Computed values

Na₃Sc₃SnO₈ in No. 166 | r2SCAN shifted to the HSE06 gap | refractive index at 589 nm (E ⊥ c): 1.90 | n (E ∥ c, λ = 589 nm): 1.76
ordered Cs₀.₅Na₀.₅H in No. 129 | r2SCAN+SOC | valence-band spin-splitting energy: 0.00 meV | valence-band linear Rashba/Dresselhaus spin-splitting coefficient: 0.00 eV Å | SOC-induced conduction-band spin splitting: 0.00 meV | SOC-induced spin-splitting parameter α (conduction band): 0.00 eV Å
Mn₃(SeO₃)₄ in No. 2 | r2SCAN+U+rVV10 | net magnetization: 0.68 μB per atom
BaNb2O4 in Pbcm | r2SCAN shifted to the HSE06 gap | long-wavelength limit of the optical refractive index n∞: 2.79 | electronic part of the relative permittivity (εel): 7.77 | real part of the complex refractive index at 589 nm: 2.97 | long-wavelength Δn: 0.687 | birefringence at a wavelength of 589 nm: 1.098 | direct optical absorption onset E_onset at 1 μm⁻¹: 1.59 eV
La₈Sb₄Te₃ in No. 12 | r2SCAN+rVV10 | 5p orbital population per Sb atom (occupied states): 3.7 | band center ε_5p − EF of occupied Sb states: -2.38 eV | 5s orbital population per Te atom (occupied states): 1.6 | band center ε_5s − EF of occupied Te states: -12.04 eV | 5p orbital population per Te atom (occupied states): 4.4 | band center ε_5p − EF of occupied Te states: -3.83 eV
ThB₄O₈ in No. 15 | r²SCAN | mean Bader basin volume V_Bader of Th: 16.9 Å^3 | mean Bader basin volume V_Bader of B: 1.1 Å^3 | mean Bader basin volume V_Bader of O: 11.4 Å^3
AgIn₀.₂₅Al₀.₇₅Te₂ in No. 122, random alloy | r2SCAN+rVV10 | formation enthalpy: -0.38 eV/atom
Cu₂GaAlSe₂S₂ in No. 5 | r²SCAN | Bader partial charge averaged over Cu sites: 0.48 e | Bader partial charge averaged over Ga sites: 1.18 e | Bader partial charge averaged over Al sites: 2.27 e | Bader partial charge averaged over Se sites: -1.03 e | Bader partial charge averaged over S sites: -1.17 e
3C-SiC in F-43m, Hf on Si's site, in the growth that favours it most | r2SCAN with HSE06 band edges | defect formation energy with EF halfway between the VBM and CBM: 3.27 eV
SiO₂ in No. 230 | HSE | calculated min. direct gap: 7.61 eV | calculated Eg^SOC: 7.59 eV [experiment: SiO2 (P42/mnm): optical gap = 8.75 eV (single crystal, 290 K, optical absorption threshold); SiO2 (amorphous, fused silica): band gap = 9.0 eV (298 K)]
Ca2Cu2Zn in Immm | r²SCAN | electronic density of states near the Fermi level (within about 0.2 eV): 0.572 states/eV per atom
GdAgS2 in P41212 | r²SCAN | CBM effective mass: 13.00 m_0
Ni₂RhCu in No. 139 | r²SCAN | Cu-site Vzz: 1.36 ×10²¹ V/m² | electric field gradient asymmetry η at the copper nucleus: 0.00 | unsigned quadrupole coupling constant (QCC) of Cu: 7.26 MHz | highest-frequency Cu NQR line: 3.63 MHz
Ta₂Se(001) on In₂Ge₂O₇(010) | r2SCAN+rVV10 | shortest nearest-neighbor distance across the interface: 2.82 Å | interface dipole Δ: -1.03 eV
Hg₂SnS₂Br₂ in No. 14, (100) surface, Br-terminated, with Hg beneath, from the bulk band edges | r2SCAN+rVV10 | surface ionization potential (IP): 6.12 eV
In₂CrF₆ in No. 2, temp. 300 K | r2SCAN+U | lattice contribution to the thermal conductivity parallel to a: 1.5 W/m-K | lattice thermal conductivity along the b axis: 1.4 W/m-K | κL,c: 1.8 W/m-K
RhPS₄ in No. 2, electrons | r2SCAN+SOC (remark: The undoped crystal's own electrons and holes change the coefficient by 10 μV/K or more up to 10¹⁸ per cm³ at 900 K, and the second set's often at heavier doping and lower temperature too. Those values hang on the gap, and on giving electrons and holes the same relaxation time. r2SCAN usually makes a gap too narrow. HSE06 gives these bands a gap of 2.11 eV) | Seebeck coefficient (1e+18 cm⁻³ doping, 900 K): -715 μV K⁻¹ | Seebeck coefficient (1e+19 cm⁻³ doping, 900 K): -564 μV K⁻¹ | Seebeck coefficient (1e+20 cm⁻³ doping, 900 K): -367 μV K⁻¹ | Seebeck coefficient (1e+21 cm⁻³ doping, 900 K): -176 μV K⁻¹
ThAsSe in No. 129 | r²SCAN | Bader partial charge averaged over Th sites: 2.04 e | Bader partial charge averaged over As sites: -0.81 e | Bader partial charge averaged over Se sites: -1.23 e
Bi₂MgSnO₆ in No. 146 | r²SCAN | C15: -3.3 GPa
HfTa₂O₇ in No. 15 | r²SCAN | formation enthalpy: -3.29 eV/atom
Cs3NaU3S8 in R-3m | r2SCAN+rVV10 shifted to the HSE06 gap | long-wavelength limit of the optical refractive index n∞: 2.24 | electronic part of the relative permittivity (εel): 5.04 | real part of the complex refractive index at 589 nm: 2.60 | long-wavelength Δn: 0.352 | birefringence at a wavelength of 589 nm: 0.771 | direct optical absorption onset E_onset at 1 μm⁻¹: 2.39 eV
inverse spinel NiFe2O4 in Imma | Boltzmann equation in the hybrid HSE06 (remark: without scattering by spins) | ratio of κL along the most conductive direction to that along the least conductive at 300 K (Boltzmann transport, HSE06): 1.07 | HSE06-BTE phonon thermal conductivity at 300 K, minimised over all directions: 26.58 W/m-K | κl,avg (HSE06, T = 300 K): 27.51 W/m-K [experiment: NiFe2O4 (inverse spinel, Fd-3m): thermal conductivity = 3.8 W/(m K) (298 K, approximate value)]
MgAg3ZnGa in P21/m | r²SCAN | formation enthalpy: -0.05 eV/atom
LaAuZn₂Sn in No. 107, same cell size and shape as SrAuZn₂Sn | WC | electronic density of states near the Fermi level (within about 0.2 eV): 0.425 states/eV per atom